1. Ga1 Nb1 O12 P2 S1 [Cc, no. 9]: DFT-r2SCAN powder SHG coefficient 2.49 pm/V, max. d<sub>SHG</sub> (all polarizations parallel) 3.51 pm/V, Miller δ 0.284 pm/V
2. Cs1 K1 S2 Si1 Te1 [C2/m, no. 12]: r2SCAN+rVV10 shifted to the HSE06 gap refractive index in the long-wavelength limit 2.02, electronic dielectric constant 4.08, refractive index at 589 nm 2.10, long-wavelength birefringence 0.205, birefringence at 589 nm 0.263, Abbe no. 16
3. Li1 Mn1 Ni1 O6 Ru1 [R3, no. 146]: r2SCAN+U calculated band gap 1.2 eV
4. Ag1 Cl6 Gd1 Rb2 [Fm-3m, no. 225]: r2SCAN+rVV10 magnetization M 0.7 Bohr magnetons per atom
5. YSn2TaN4 [I-42m]: r2SCAN+rVV10 formation energy per atom -0.6 eV/atom
6. Ga2 Ni2 Zn1 [P-3m1, no. 164]: DFT-r2SCAN Im ε<sub>inter</sub> at ħω = 3 eV 15, Im ε<sub>inter</sub> at ħω = 5 eV 10
7. C2 Mo1 W1 [P-6, no. 174]: optB86b-vdW mean density of states in a window of roughly ±0.4 eV centred on E<sub>F</sub> 0.226 states/eV per atom
8. As3 Ga3 In1 P1 [Pmn2<sub>1</sub>, no. 31], point defect H<sub>i</sub>: r2SCAN+rVV10, against HSE06's band edges donor level below the CBM 0.64 eV, acceptor level above the VBM 0.73 eV, depth of the deepest CTL from the closest band edge 0.64 eV, formation energy of H_i⁺ at the VBM 1.35 eV
9. TbReB4 [Pbam]: DFT-r2SCAN maximum ρλ over the transport axes 43.1 ×10⁻¹⁶ Ω m²
10. Sc<sub>0.25</sub>Ca<sub>0.75</sub>Cu<sub>2</sub>Si<sub>2</sub> [I4/mmm, no. 139], configurationally random alloy: DFT-r2SCAN formation energy per atom -0.5 eV/atom
11. Si1 W9 [P4<sub>2</sub>/mmc, no. 131]: DFT-r2SCAN mean atomic volume 16 A^3/atom
12. Bi1 Rb3 S3 [P2<sub>1</sub>3, no. 198]: r2SCAN+rVV10 mean atomic volume 33 A^3/atom
13. Cu2MgSiSe4 [Pmn21], Li on Mg's site: r2SCAN with HSE06 band edges (0/1-) defect level above the top of the valence band 0.11 eV, (0/1-) defect level below the bottom of the conduction band 1.99 eV
14. hexagonal MnCoGe [P63/mmc], +1.6% biaxial strain in the (10-10) plane: AM05 mean density of states in a window of roughly ±0.2 eV centred on E<sub>F</sub> 0.873 states/eV per atom, spin polarization near the Fermi level -32.65 %, maximum site-projected spin moment 2.995 μB; vs expt.: MnCoGe (hexagonal Ni2In-type, P63/mmc): ordered moment = 2.4 μB (for Mn, NMR)
15. Ba3 N4 O9 Si6 [P3, no. 143], holes: HSE06 with spin–orbit coupling (remark: The holes are so heavy that they may hop rather than move in bands, which the calculation assumes) Seebeck coefficient (1e+18 cm⁻³ doping, 900 K) 796 μV K⁻¹, Seebeck coefficient (1e+19 cm⁻³ doping, 900 K) 597 μV K⁻¹, Seebeck coefficient (1e+20 cm⁻³ doping, 900 K) 398 μV K⁻¹, Seebeck coefficient (1e+21 cm⁻³ doping, 900 K) 194 μV K⁻¹
16. C5H11O6P [P-1]: r2SCAN+rVV10 O 2p PDOS per atom integrated over occupied states 4.7, occupied O 2p band center relative to the valence band maximum -3.77 eV
17. Cu5 La2 Ni12 [R-3m, no. 166]: DFT-r2SCAN formation energy per atom -0.1 eV/atom
18. Cu2 Ni1 O4 [C2/m, no. 12]: r2SCAN+U (remark: has imaginary modes; without LO-TO splitting) highest-frequency Γ mode without LO–TO splitting 687 cm^-1
19. amorphous B<sub>0.8</sub>Sc<sub>0.2</sub>O<sub>1.5</sub>/germanium interface: dielectric-dependent PBE0 (remark: a learned potential made the glass; this method failed its lab check) calculated insulator band gap 8.784 eV
20. ZrGe [Cmcm], -3% biaxial strain in the (001) plane: PET-OMAD-S (machine-learned potential) softest optical mode frequency at q = 0 (negative if unstable) 116.4 cm^-1
21. As1 Co1 P1 [P2<sub>1</sub>/c, no. 14]: DFT-r2SCAN V<sub>zz</sub>(Co) -4.08 ×10²¹ V/m², EFG asymmetry parameter η at the Co site 0.84, magnitude of C<sub>Q</sub>(Co) 41.4 MHz, frequency of the uppermost Co NQR line 8.20 MHz, V<sub>zz</sub>(As) -8.65 ×10²¹ V/m², EFG asymmetry parameter η at the As site 0.39
22. Cl8 Cr1 K5 [Cmmm, no. 65]: r2SCAN+U+rVV10 magnetization M 0.2 Bohr magnetons per atom
23. Ni2Te3O8 [C2/c]: r2SCAN+U magnetization M 0.0 Bohr magnetons per atom
24. C4 Co1 Hg1 N4 Se4 [I-4, no. 82], biaxially strained by +0.8% in the (001) plane: HISS electron effective mass m* 5.66 mₑ
25. Bi1 Ca2 Sb2 [Immm, no. 71], biaxially strained by +1.2% in the (100) plane: PET-MAD-S 1.6 (machine-learned potential) softest optical mode frequency at q = 0 (negative if unstable) 52.02 cm^-1
26. Rb2Nb6VCl18 [R-3]: r2SCAN+U and HSE06 electronic dielectric constant 4.44, lattice contribution to the static dielectric constant 2.86, n 2.11, Δn 0.004, below-bandgap Fresnel reflectance 0.127, electronic polarizability α<sub>e</sub> 80.1 Å³ per formula unit
27. Cs1 Mn1 P1 [P4/nmm, no. 129], at T = 600 K: r2SCAN+rVV10 median group velocity of heat-carrying phonons along the direction of lowest thermal conductivity 0.89 km/s, median lifetime of heat-carrying phonons along the direction of lowest thermal conductivity 9.5 ps
28. Cs1 Sb2 Se4 [P-1, no. 2]: r2SCAN+rVV10 modulus of elasticity in shear 12.1 GPa, modulus of elasticity 30.7 GPa, transverse contraction ratio 0.26, mass per unit volume 5.29 g/cm3, K 19.9 GPa, universal anisotropic index 2.1
29. La4Ga2Sn5 [P2/m]: DFT-r2SCAN mass per unit volume 6.81 g/cm3, energy relative to competing phases 10 meV atom⁻¹, cohesive energy (E<sub>coh</sub>) 4.24 eV/atom, N(E<sub>F</sub>) 0.30 per eV per atom
30. La1 Sn1 Zn1 [P-6m2, no. 187]: DFT-r2SCAN d<sub>NN</sub>(Zn–Sn) 2.60 Å, d<sub>NN</sub>(La–Zn) 3.44 Å
31. C<sub>20</sub>H<sub>14</sub>N<sub>2</sub> [P-1, no. 2]: r2SCAN+rVV10 elastic tensor component C<sub>11</sub> 22.3 GPa, elastic tensor component C<sub>12</sub> 19.3 GPa, elastic tensor component C<sub>13</sub> 10.5 GPa, elastic tensor component C<sub>22</sub> 29.4 GPa, elastic tensor component C<sub>23</sub> 8.4 GPa, elastic tensor component C<sub>33</sub> 13.3 GPa
32. Au1 Sn3 Ti5 [Ima2, no. 46], Sn-119 Moessbauer spectrometry: DFT-r2SCAN mean IS (vs. CaSnO<sub>3</sub> or SnO<sub>2</sub>) 1.70 mm/s